Simulation summary

1. Ba₂CoWO₆ (space group Fm-3m, no. 225): PBEsol+DMFT at 600 K, paramagnetic largest instantaneous local moment along one axis by DMFT 2.90 μB, paramagnet's largest lasting local moment along one axis by DMFT 2.9 μB, gap of the paramagnet by DMFT 2.4 eV [experiment: band gap = 2.46 eV (powder, diffuse reflectance)]